DFT results

AlAs0.5Sb0.5/In0.375Ga0.625As on InP(001) / HSE06+SOC / band offset CBM(second layer) − CBM(first layer) -0.874 eV / band offset VBM(first layer) − VBM(second layer) -0.091 eV / calculated band gap of the first layer 1.566 eV / calculated band gap of the second layer 0.602 eV
HgAlSI (P3m1) / r²SCAN+D3(BJ) (remark: without LO-TO splitting) / top zone-centre optical mode 451 cm-1
infinite-layer SrFeO2 (P4/mmm) / r²SCAN+U / G-modulus 67.9 GPa / E-modulus 170 GPa / Poisson's ratio (μ) 0.26 / ρ$_{calc}$ 5.25 g/cm^3 / B 109 GPa / A^U 0.95
Ra$_{3}$Y$_{4}$O$_{9}$ (No. 155) / r2SCAN meta-GGA / ρ$_{calc}$ 6.98 g/cm^3 / E$_{hull}$ (compound itself excluded from the hull) -19 meV per atom / cohesive energy of the solid 6.30 eV per atom
WB$_{2}$ (No. 166) / r²SCAN+rVV10 / volume 9.5 Å³/atom; vs experiment: WB2 (P6/mmm): volume 8.03 Å³/atom (diffraction)
FrLiCdPo$_{2}$ (No. 119) / r²SCAN+rVV10 / basal-plane hole effective mass 1.2 m_0 / m$_{h}$* along c 0.90 m_0
Ca$_{3}$GaN$_{3}$ (No. 63) / r2SCAN meta-GGA (remark: without LO-TO splitting) / top zone-centre optical mode 653 cm-1
Co$_{3}$PtNi$_{2}$ (No. 12) / N12 (remark: doubtful: it includes the strain energy of another functional's geometry) / formation energy from the elements 0.01 eV per atom
Ge$_{4}$Sb$_{2}$Te$_{7}$ (No. 166) / HSE06 hybrid DFT / calculated E$_{g}$ (monolayer) 0.80 eV
CdI2-type CoI$_{2}$ / vdW-DF2 / μ$_{spin}$(Co) 2.40 μ_B
FeH (No. 225), (100)-oriented surface / r2SCAN meta-GGA / work function Φ 4.09 eV
La$_{2}$Cu$_{2}$Ga (No. 71), (100)-oriented surface, d$_{slab}$ = 4.3 Å / MACE-MPA-0 (machine-learned potential) / E$_{surf}$ 0.86 J m-2
Ni3Sb4O6F6 (I-43m) / r²SCAN+U / Ni-site V$_{zz}$ -3.70 ×10²¹ V/m² / Ni quadrupolar asymmetry parameter η$_{Q}$ 0.00 / magnitude of e²qQ/h at the Ni site 14.5 MHz / Ni NQR frequency ν$_{NQR}$ (highest line) 7.24 MHz / Sb-site V$_{zz}$ -38.8 ×10²¹ V/m² / Sb quadrupolar asymmetry parameter η$_{Q}$ 0.00
C$_{6}$H$_{9}$IO$_{4}$ (No. 19) / r²SCAN+rVV10 / I-site V$_{zz}$ 108 ×10²¹ V/m² / I quadrupolar asymmetry parameter η$_{Q}$ 0.03 / magnitude of e²qQ/h at the I site 1788 MHz / I NQR frequency ν$_{NQR}$ (highest line) 536 MHz
ZnScRhO$_{4}$ (No. 74) / r2SCAN meta-GGA / pressure coefficient of the band gap dE_g/dP 8.7 meV/GPa / calculated band gap volume deformation potential -1.55 eV / calculated volume deformation potential of the minimum direct band gap -1.55 eV / B 178 GPa
Nd2TeS2 (P-3m1) / r²SCAN and r²SCAN+rVV10 / wavenumber of the highest-lying longitudinal polar phonon 310 cm-1